In$_{4}$Al$_{2}$PSb$_{5}$ in P3m1, No. 156, +1.5% (0001) biaxial strain by HSE06 → cell volume per atom 32 Å³ per atom
Sc$_{2}$Mg$_{3}$In in Fmmm, No. 69 by r²SCAN → partial DOS of Sc 3d states at E$_{F}$ per eV and Sc atom 1.32, partial DOS of In 5s states at E$_{F}$ per eV and In atom 0.012, partial DOS of In 5p states at E$_{F}$ per eV and In atom 0.42
BiAlIrO$_{6}$ in P$\bar{3}$1c, No. 163, at T = 300 K by r²SCAN → lattice thermal conductivity along the a axis within a single 100 nm grain 3.7 W m⁻¹ K⁻¹, lattice thermal conductivity along the b axis within a single 100 nm grain 3.7 W m⁻¹ K⁻¹, c-axis κ$_{ph}$ within one 100 nm crystallite 3.1 W m⁻¹ K⁻¹
Li$_{2}$BaSnO$_{4}$ in I$\bar{4}$2m, No. 121 by r²SCAN → min. optical phonon freq. at Γ (imag. as negative) 131.0 cm⁻¹, direction-averaged optical dielectric constant 3.455, n$_{avg}$ (long-wavelength limit, mean over directions) 1.859, linear birefringence (e-ray index minus o-ray index) 0.037
ZnMnAsO$_{6}$ in P$\bar{3}$1c, No. 163 by r2SCAN+U → Mn quadrupolar coupling constant C$_{Q}$ (absolute value) 11.7 MHz, highest NQR transition frequency for Mn 3.50 MHz, electric field gradient V$_{zz}$ at As 1.91 ×10²¹ V/m², As quadrupolar asymmetry parameter η$_{Q}$ 0.00, As quadrupolar coupling constant C$_{Q}$ (absolute value) 14.4 MHz, highest NQR transition frequency for As 7.19 MHz
GdLuHg$_{2}$ in P4/mmm, No. 123 by r²SCAN → cell volume per atom 25 Å³ per atom
Sr2NdTaO6 in P21/c, electrons by HSE06 → max. power factor/τ (T = 300 K) 17 ×10¹⁰ W/(m K² s), max. power factor/τ (T = 600 K) 43 ×10¹⁰ W/(m K² s), max. power factor/τ (T = 900 K) 68 ×10¹⁰ W/(m K² s)
In$_{3}$Ga$_{2}$N$_{4}$As in R3m, No. 160 by MS-B86bl → average DOS within approximately ±0.2 eV of the Fermi level 0.050 states/eV per atom
α-trilithium antimonide by LDA → cell volume per atom 19 Å³ per atom; vs experimental value: volume 19.88 Å³/atom (diffraction)
Ti2GeSi3 in C2221, neutral Ge vacancy, Ge-rich by r²SCAN (remark: ends as Si on Ge's site beside a vacancy of Si) → energy of formation 1.9 eV
Ta3AlC2 in P63/mmc, dilute Se solute by r²SCAN (remark: it replaces Al; with a chemical potential of -0.37 eV for the replaced atom) → solution energy referenced to the solute's elemental chemical potential 1.78 eV
In$_{10}$SnS$_{14}$ in Pm, No. 6 by r²SCAN → ΔE$_{f}$ -0.7 eV atom⁻¹
Tl$_{2}$PmTbS$_{4}$ in P2/m, No. 10 by r2SCAN+rVV10 → mean Bader atomic volume of thallium 29.8 Å3, mean Bader atomic volume of promethium 18.3 Å3, mean Bader atomic volume of terbium 16.3 Å3, mean Bader atomic volume of sulfur 29.6 Å3
Ga$_{2}$CrVO$_{6}$ in R3, No. 146, at T = 300 K by r2SCAN+U → lattice thermal conductivity along the a axis within a single 100 nm grain 5.9 W m⁻¹ K⁻¹, lattice thermal conductivity along the b axis within a single 100 nm grain 5.9 W m⁻¹ K⁻¹, c-axis κ$_{ph}$ within one 100 nm crystallite 6.2 W m⁻¹ K⁻¹
Mn$_{3}$Fe$_{5}$ in Pmm2, No. 25 by r²SCAN → ρ$_{calc}$ 7.47 g cm⁻³
TaW$_{4}$(0001) surface in R$\bar{3}$m, No. 166 by r²SCAN → work function 4.2 eV
CoAlPb in Pnma by vdW-DF-C09 → average DOS within approximately ±0.4 eV of the Fermi level 0.648 states/eV per atom
Ba$_{4}$In$_{2}$Te$_{2}$S$_{5}$(100) surface in P4/mbm, No. 127, Te-terminated, with BaS$_{2}$ beneath, from the bulk band edges by HSE06 → conduction band minimum below the vacuum level 2.5 eV
α-quartz GeO2 in P3121, As on Ge's site, in the growth that favours it most by r2SCAN with HSE06 band edges → energy of defect formation with the Fermi level at the gap centre -0.30 eV
AgMgCrF6 in P-31c by r2SCAN+U → magnetisation μ$_{0M}$ 0.29 T
cubic CdS(100)/MgGeAs$_{2}$(001) heterointerface by r2SCAN+rVV10 (remark: not checked against measurements) → valence band offset (CdS relative to MgGeAs$_{2}$) -0.78 eV, conduction band offset (CdS relative to MgGeAs$_{2}$) -0.48 eV
Nb3Mo5 in P4/mmm by LDA+SOC → ΔE$_{f}$ -0.1 eV atom⁻¹
eta-carbide Mo$_{3}$Mn$_{3}$C(311) surface by r²SCAN → surface energy σ 2.7 J m⁻²
Ag(110) grown on FeAl$_{6}$(001) by r2SCAN+rVV10 → interfacial work of separation 2.40 J m⁻², minimum interfacial distance 2.49 angstrom, Φ(Ag) − Φ(FeAl$_{6}$) 0.14 eV